Simulation summary

Ti5Ge3C (space group P6_3/mcm); r2SCAN; plasma energy: 2.7 eV; root mean square Fermi speed: 0.26 ×10⁶ m/s; states of both spins at Fermi level: 0.60 per eV per atom; electron phonon coupling lambda: 0.47; transport electron phonon coupling: 0.48; phonon energy below which half of the transport coupling lies: 21 meV
Al9Ni3Y (space group R32); r2SCAN; plasma energy: 3.4 eV; root mean square Fermi speed: 0.65 ×10⁶ m/s; coupling weighted logarithmic mean phonon energy: 26 meV; coupling weighted root mean square phonon energy: 31 meV; lambda times mean square phonon energy: 130 meV²; phonon energy below which half of lambda lies: 27 meV
W7Ti (space group Im-3m); r2SCAN; plasma energy: 5.8 eV; root mean square Fermi speed: 0.79 ×10⁶ m/s; states of both spins at Fermi level: 0.33 per eV per atom; electron phonon coupling lambda: 0.17; transport electron phonon coupling: 0.17; phonon energy below which half of the transport coupling lies: 20 meV
BiY2Sb (space group R-3m); PBEsol+SOC; plasma energy: 2.7 eV; root mean square Fermi speed: 0.69 ×10⁶ m/s; states of both spins at Fermi level: 0.17 per eV per atom; electron phonon coupling lambda: 0.13; transport electron phonon coupling: 0.14; phonon energy below which half of the transport coupling lies: 19 meV
LuGa2 (space group Imma); r2SCAN; plasma energy (a): 4.3 eV; plasma energy (b): 5.3 eV; plasma energy (c): 4.3 eV
RhPdSe4 (space group P2/m); r2SCAN; plasma energy: 3.7 eV; root mean square Fermi speed: 0.65 ×10⁶ m/s; coupling weighted logarithmic mean phonon energy: 13 meV; coupling weighted root mean square phonon energy: 17 meV; lambda times mean square phonon energy: 77 meV²; phonon energy below which half of lambda lies: 14 meV
bcc Ta; PBEsol+SOC; plasma energy: 8.9 eV; root mean square Fermi speed: 0.64 ×10⁶ m/s; states of both spins at Fermi level: 1.30 per eV per atom; electron phonon coupling lambda: 0.95; transport electron phonon coupling: 0.91; phonon energy below which half of the transport coupling lies: 13 meV [expt.: plasma energy = 7.2 eV (295 K, Drude fit), electron–phonon coupling constant = 0.73 (tunnelling)]
OsB2 (space group P6_3/mmc); r2SCAN; plasma energy: 3.8 eV; root mean square Fermi speed: 0.40 ×10⁶ m/s; states of both spins at Fermi level: 0.31 per eV per atom; electron phonon coupling lambda: 0.65; transport electron phonon coupling: 0.65; phonon energy below which half of the transport coupling lies: 17 meV [expt.: OsB2 (Pmmn): electron–phonon coupling constant = 0.5 (by McMillan's formula, inverted McMillan formula)]
ZrSi2-type HfSi2; PBEsol+SOC; plasma energy (a): 4.0 eV; plasma energy (b): 2.5 eV; plasma energy (c): 4.4 eV [expt.: plasma energy = 1.5 eV (Drude parameters from optical data collated by Nava et al.)]
D023 InPd3; r2SCAN; plasma energy: 3.2 eV; root mean square Fermi speed: 0.64 ×10⁶ m/s; states of both spins at Fermi level: 0.16 per eV per atom; electron phonon coupling lambda: 0.08; transport electron phonon coupling: 0.08; phonon energy below which half of the transport coupling lies: 13 meV
RhTh (space group Cmcm); r2SCAN; plasma energy: 5.5 eV; root mean square Fermi speed: 0.66 ×10⁶ m/s; states of both spins at Fermi level: 0.61 per eV per atom; electron phonon coupling lambda: 0.37; transport electron phonon coupling: 0.36; phonon energy below which half of the transport coupling lies: 9.6 meV
DyZn2 (space group Imma); r2SCAN; plasma energy (a): 4.8 eV; plasma energy (b): 3.9 eV; plasma energy (c): 4.0 eV
Zn4Ca (space group I4/mmm); r2SCAN; plasma energy: 7.4 eV; root mean square Fermi speed: 0.90 ×10⁶ m/s; states of both spins at Fermi level: 0.47 per eV per atom; electron phonon coupling lambda: 0.57; transport electron phonon coupling: 0.57; phonon energy below which half of the transport coupling lies: 10 meV
Th3P4-type La3Te4; r2SCAN; plasma energy: 2.0 eV; root mean square Fermi speed: 0.22 ×10⁶ m/s; coupling weighted logarithmic mean phonon energy: 8.4 meV; coupling weighted root mean square phonon energy: 9.5 meV; lambda times mean square phonon energy: 80 meV²; phonon energy below which half of lambda lies: 7.9 meV
Li2AgSn2 (space group I41/amd); PBEsol+SOC; plasma energy (a): 4.6 eV; plasma energy (c): 3.8 eV
GaRhV6 (space group Pm-3); r2SCAN; plasma energy: 2.9 eV; root mean square Fermi speed: 0.21 ×10⁶ m/s; states of both spins at Fermi level: 0.93 per eV per atom; electron phonon coupling lambda: 0.72; transport electron phonon coupling: 0.70; phonon energy below which half of the transport coupling lies: 24 meV
MoP (space group I4_1md); r2SCAN; plasma energy: 4.6 eV; root mean square Fermi speed: 0.43 ×10⁶ m/s; coupling weighted logarithmic mean phonon energy: 26 meV; coupling weighted root mean square phonon energy: 30 meV; lambda times mean square phonon energy: 520 meV²; phonon energy below which half of lambda lies: 24 meV
Ta2V3Si (space group P63/mmc); PBEsol+SOC; plasma energy (a): 3.2 eV; plasma energy (c): 3.9 eV
SnZnSc (space group P6_3/mmc); PBEsol+SOC; plasma energy (a): 2.6 eV; plasma energy (c): 2.6 eV
Ni2YB2C (space group I4/mmm); r2SCAN; plasma energy: 4.8 eV; root mean square Fermi speed: 0.38 ×10⁶ m/s; coupling weighted logarithmic mean phonon energy: 26 meV; coupling weighted root mean square phonon energy: 39 meV; lambda times mean square phonon energy: 1200 meV²; phonon energy below which half of lambda lies: 23 meV [expt.: plasma energy = 4.25 eV (by reflectance and electron energy loss)]
Pd2AgZn (space group P4/mmm); r2SCAN; plasma energy: 6.6 eV; root mean square Fermi speed: 1.04 ×10⁶ m/s; states of both spins at Fermi level: 0.23 per eV per atom; electron phonon coupling lambda: 0.11; transport electron phonon coupling: 0.11; phonon energy below which half of the transport coupling lies: 14 meV
Ru3Nb2Ca (space group P4/mmm); r2SCAN; plasma energy: 2.4 eV; root mean square Fermi speed: 0.34 ×10⁶ m/s; coupling weighted logarithmic mean phonon energy: 18 meV; coupling weighted root mean square phonon energy: 21 meV; lambda times mean square phonon energy: 97 meV²; phonon energy below which half of lambda lies: 19 meV
In3Au3Sr (space group Pmmn); r2SCAN; plasma energy (a): 5.3 eV; plasma energy (b): 4.7 eV; plasma energy (c): 4.3 eV
Fe5B2 (space group Cmmm); PBEsol; plasma energy (carriers by spin, majority): 3.1 eV; states at Fermi level (carriers by spin, majority): 0.26 per eV per atom; electron phonon coupling lambda (carriers by spin, majority): 0.23; transport electron phonon coupling (carriers by spin, majority): 0.23; plasma energy (carriers by spin, minority): 2.5 eV; states at Fermi level (carriers by spin, minority): 0.31 per eV per atom
Au2Ca (space group Imma); PBEsol+SOC; plasma energy: 5.1 eV; root mean square Fermi speed: 0.81 ×10⁶ m/s; coupling weighted logarithmic mean phonon energy: 6.9 meV; coupling weighted root mean square phonon energy: 11 meV; lambda times mean square phonon energy: 30 meV²; phonon energy below which half of lambda lies: 6.2 meV
Pb3Li8 (space group R-3m); PBEsol+SOC; plasma energy (a): 4.2 eV; plasma energy (c): 2.7 eV
Ni2ErP2 (space group I4/mmm); r2SCAN; plasma energy (a): 4.1 eV; plasma energy (c): 4.7 eV
InCuPr (space group P-62m); r2SCAN; plasma energy (a): 2.3 eV; plasma energy (c): 3.7 eV
Ni2Nb3Si (space group Fd-3m); r2SCAN; plasma energy: 1.6 eV; root mean square Fermi speed: 0.14 ×10⁶ m/s; coupling weighted logarithmic mean phonon energy: 14 meV; coupling weighted root mean square phonon energy: 18 meV; lambda times mean square phonon energy: 220 meV²; phonon energy below which half of lambda lies: 16 meV
AgPtMg2 (space group Fm-3m); PBEsol+SOC; plasma energy: 7.3 eV; root mean square Fermi speed: 1.02 ×10⁶ m/s; states of both spins at Fermi level: 0.32 per eV per atom; electron phonon coupling lambda: 0.26; transport electron phonon coupling: 0.26; phonon energy below which half of the transport coupling lies: 9.2 meV
Sr3Ta4O12 (space group Im-3); r2SCAN; plasma energy: 3.8 eV; root mean square Fermi speed: 0.63 ×10⁶ m/s; states of both spins at Fermi level: 0.18 per eV per atom; electron phonon coupling lambda: 0.20; transport electron phonon coupling: 0.23; phonon energy below which half of the transport coupling lies: 43 meV
CaNiGe (space group P4/nmm); r2SCAN; plasma energy: 4.2 eV; root mean square Fermi speed: 0.43 ×10⁶ m/s; coupling weighted logarithmic mean phonon energy: 13 meV; coupling weighted root mean square phonon energy: 16 meV; lambda times mean square phonon energy: 120 meV²; phonon energy below which half of lambda lies: 11 meV